## ordered Mg0.5Cd0.5S (space group #160)
DFT (LDA) results
formation enthalpy: -1.09 eV/atom

## Mg4Y3Cu2, (001) film, about 8 Å thick (on the ordered crystal's own axes)
DFT-PBEsol results
unit-cell edge length a: 3.546 Å
unit-cell edge length b: 15.46 Å
nearest-neighbor distance averaged over all atoms: 2.817 Å
thickness t measured between outermost atomic centres: 5.434 Å

## Gd2GeWO8 (space group I-4), 155Gd Mössbauer spectrum
DFT (r2SCAN) results
average Mössbauer isomer shift (IS) referenced to a source in a matrix of SmPd3: 0.56 mm/s

## β-NaFeO2-type lithium gallium sulfide
DFT (r2SCAN) results
modulus of elasticity in shear: 24 GPa
Young's modulus (Y): 62 GPa

## LaRu2Ga2 (space group #139)
DFT (r2SCAN) results
L* value: 76
CIE a*: 1
colour coordinate b*: 3
C*: 3

## rock-salt LiBr (space group Fm-3m)
DFT-PBE results
unit-cell edge length a: 5.510 Å
lab value: a = 5.501 Å (300 K)

## PdScTeO6 (space group P42nm)
DFT (r2SCAN) results
energy of cohesion: 4.69 eV/atom
ΔE_f with SOC: -1.639 eV/atom

## CrFeP2 (space group #31), double counting: fixed, bands: pbesol, kelvin: 600
PBEsol+DMFT at 600 K with a fixed double counting, paramagnetic results
DMFT gap in the paramagnetic phase: 0.0 eV
mass enhancement m*/m from DFT+DMFT: 2.11
linear specific-heat coefficient γ (DMFT, per f.u.): 28.8 mJ/(mol K²)
largest long-time local moment (z component, paramagnetic DMFT): 1.10 μB
largest DMFT instantaneous local moment m_inst along the spin quantisation axis: 2.18 μB

## hexagonal gallium(III) nitride, defect pair of an interstitial F atom and a Be dopant on a Ga site
DFT (r2SCAN) results
remark: Be_Ga–F_i(+1) can rearrange into a lower defect; Be_Ga–F_i can rearrange into a lower defect; F_i can rearrange into a lower defect
binding energy E_b ((Be(Ga)–F(i))⁺ formed from Be(Ga)⁰ + F(i)⁺, positive if bound): 1.53 eV

## CoPd2Be15 (space group P3m1), spin-orbit: if heavy
DFT (r2SCAN) results
r2SCAN electron-phonon resistivity at 300 K in the lowest-resistivity direction, including any SOC correction: 12.05 μΩ·cm
resistivity anisotropy ρ_max/ρ_min (r2SCAN, with any spin-orbit correction): 1.29
r2SCAN Ziman electron-phonon resistivity at 77 K, SOC-corrected where applicable: 0.55 μΩ·cm
temperature coefficient of the phonon-limited resistivity at 300 K: 0.515 % per K
electron Drude lifetime τ_D at T = 300 K from r2SCAN, with spin–orbit correction if any: 29.5 fs
Drude plasma frequency from r2SCAN, SOC-corrected where applicable: 3.57 eV

## Nb3Fe2 (space group #123)
DFT (r2SCAN) results
L* value: 80
CIE a*: 1
colour coordinate b*: 1
C*: 1

## BaSnS2 (space group #14), Ba–Sn antisite pair, charge: 0
r2SCAN+rVV10 results
swap energy ΔE_swap for two nearby atoms: 1.08 eV

## SrPtGa2Si (space group I4mm)
DFT (LDA) results
electronic DOS in a window of about ±0.2 eV centered on the Fermi energy: 0.398 states/eV per atom

## ZrWS2Te2 (space group #156)
r2SCAN+rVV10 results
theoretical density: 6.878 g/cm³
nearest-neighbor distance averaged over all atoms: 2.602 Å
unit-cell edge length a: 3.533 Å
c-axis length: 13.27 Å
mean distance d_avg of the 6 nearest atoms from the W site: 2.609 Å

## Cu2CdGeSe3S (space group #8)
r2SCAN+rVV10 results
magnetization M: 0.00 μB/atom

## BaCu2HfS4 (space group #23)
DFT (r2SCAN) results
EFG tensor eigenvalue V_zz for S: 3.97 ×10²¹ V/m²
asymmetry parameter of the electric field gradient at S: 0.38
abs(C_Q) for S: 6.67 MHz
highest NQR transition frequency for S: 3.41 MHz